Task: estimate the DFT-HSE06 result for Au2MnMgO6 (C2/c, #15).
Answer: highest Mn on-site moment magnitude within atom-centered spheres 2.50 μ_B

Task: estimate the DFT-HSE06 result for KNiAsO4 (R-3).
Answer: highest Ni on-site moment magnitude within atom-centered spheres 1.73 μ_B
As measured, it has an ordered moment of 1.8 μB (for Ni, neutron powder diffraction).

Task: estimate the DFT-HSE06 result for TiNi2Li3O6 (C2/m, #12).
Answer: highest Ni on-site moment magnitude within atom-centered spheres 1.45 μ_B and highest O on-site moment magnitude within atom-centered spheres 0.18 μ_B

Q: What does DFT-HSE06 give for Mn3SrTl4F12 (Im-3m, #229)?
A: The highest Mn on-site moment magnitude within atom-centered spheres is 4.18 μ_B.

Task: estimate the DFT-HSE06 result for Mg30FeNbO32 (P4/mmm).
Answer: highest Fe on-site moment magnitude within atom-centered spheres 3.46 μ_B and highest Nb on-site moment magnitude within atom-centered spheres 1.44 μ_B

Task: estimate the DFT-HSE06 result for VNaK2Br6 (Fm-3m, #225).
Answer: highest V on-site moment magnitude within atom-centered spheres 1.83 μ_B

Task: estimate the DFT-HSE06 result for BaSr7MnFe7O24 (R3m).
Answer: highest Fe on-site moment magnitude within atom-centered spheres 3.63 μ_B and highest Mn on-site moment magnitude within atom-centered spheres 2.88 μ_B

Q: What does DFT-HSE06 give for Ni2Ca3O7 (Cmc21, #36)?
A: The highest Ni on-site moment magnitude within atom-centered spheres is 0.14 μ_B.

Task: estimate the DFT-HSE06 result for Ti4O5 (I4/m, #87).
Answer: highest Ti on-site moment magnitude within atom-centered spheres 0.85 μ_B

Task: estimate the DFT-HSE06 result for La5Nb2O12 (C2/m).
Answer: highest Nb on-site moment magnitude within atom-centered spheres 0.21 μ_B

Q: What does DFT-HSE06 give for CuY2Ge4O12 (P-1, #2)?
A: The highest Cu on-site moment magnitude within atom-centered spheres is 0.77 μ_B.

Task: estimate the DFT-HSE06 result for FeIF3 (P21/c, #14).
Answer: highest Fe on-site moment magnitude within atom-centered spheres 3.92 μ_B and highest F on-site moment magnitude within atom-centered spheres 0.21 μ_B

Task: estimate the DFT-HSE06 result for WCuO3F2 (P21/m, #11).
Answer: highest Cu on-site moment magnitude within atom-centered spheres 0.80 μ_B

Task: estimate the DFT-HSE06 result for IrHg2F8 (C2/m, #12).
Answer: highest Ir on-site moment magnitude within atom-centered spheres 0.53 μ_B

Q: What does DFT-HSE06 give for Fr2RbFeF6 (Fm-3m)?
A: The highest Fe on-site moment magnitude within atom-centered spheres is 4.13 μ_B.

Q: What does DFT-HSE06 give for Ag3Sb2F18 (P21/c, #14)?
A: The highest Ag on-site moment magnitude within atom-centered spheres is 0.63 μ_B.

Task: estimate the DFT-HSE06 result for MnNiTeO6 (P42nm, #102).
Answer: highest Mn on-site moment magnitude within atom-centered spheres 2.73 μ_B and highest Ni on-site moment magnitude within atom-centered spheres 1.69 μ_B

Task: estimate the DFT-HSE06 result for Pt3CoO6 (Cmmm, #65).
Answer: highest Co on-site moment magnitude within atom-centered spheres 2.68 μ_B

Q: What does DFT-HSE06 give for Sn2Ti3Mn3O16 (Cm, #8)?
A: The highest Mn on-site moment magnitude within atom-centered spheres is 2.66 μ_B.

Q: What does DFT-HSE06 give for Mg2NiNb2O8 (C2/c)?
A: The highest Ni on-site moment magnitude within atom-centered spheres is 1.72 μ_B.

Q: What does DFT-HSE06 give for C3H9Cl3MnN2O2 (Pca21, #29)?
A: The highest Mn on-site moment magnitude within atom-centered spheres is 4.28 μ_B.

Q: What does DFT-HSE06 give for Cu2Sr3O5 (Immm, #71)?
A: The highest Cu on-site moment magnitude within atom-centered spheres is 0.64 μ_B.

Q: What does DFT-HSE06 give for ZnFe2P2O8 (C2/c, #15)?
A: The highest Fe on-site moment magnitude within atom-centered spheres is 3.44 μ_B.

Q: What does DFT-HSE06 give for Ir7Ba2O18 (P-1, #2)?
A: The highest Ir on-site moment magnitude within atom-centered spheres is 0.65 μ_B and the highest O on-site moment magnitude within atom-centered spheres is 0.36 μ_B.

Task: estimate the DFT-HSE06 result for ZnMgRbF6 (Imma, #74).
Answer: highest Zn on-site moment magnitude within atom-centered spheres 0.32 μ_B and highest F on-site moment magnitude within atom-centered spheres 0.17 μ_B

Q: What does DFT-HSE06 give for Ba3BiRh2O9 (P-3m1)?
A: The highest Rh on-site moment magnitude within atom-centered spheres is 0.91 μ_B and the highest O on-site moment magnitude within atom-centered spheres is 0.24 μ_B.

Task: estimate the DFT-HSE06 result for FeBaKF6 (P312, #149).
Answer: highest Fe on-site moment magnitude within atom-centered spheres 4.14 μ_B

Q: What does DFT-HSE06 give for Fe2CaNaCl8 (P-1, #2)?
A: The highest Fe on-site moment magnitude within atom-centered spheres is 3.73 μ_B and the highest Cl on-site moment magnitude within atom-centered spheres is 0.13 μ_B.

Task: estimate the DFT-HSE06 result for AlMnF5 (Cmcm, #63).
Answer: highest Mn on-site moment magnitude within atom-centered spheres 4.20 μ_B
Experiment gives AlMnF5 (phase not stated) an ordered moment of 4.05 μB (for Mn, 1.2 K).

Task: estimate the DFT-HSE06 result for Ti5InSe8 (C2/m, #12).
Answer: highest Ti on-site moment magnitude within atom-centered spheres 0.83 μ_B

Q: What does DFT-HSE06 give for AuNiS2 (P63/mmc, #194)?
A: The highest Ni on-site moment magnitude within atom-centered spheres is 1.13 μ_B.

Task: estimate the DFT-HSE06 result for V2O3F3 (P1).
Answer: highest V on-site moment magnitude within atom-centered spheres 0.71 μ_B and highest O on-site moment magnitude within atom-centered spheres 0.11 μ_B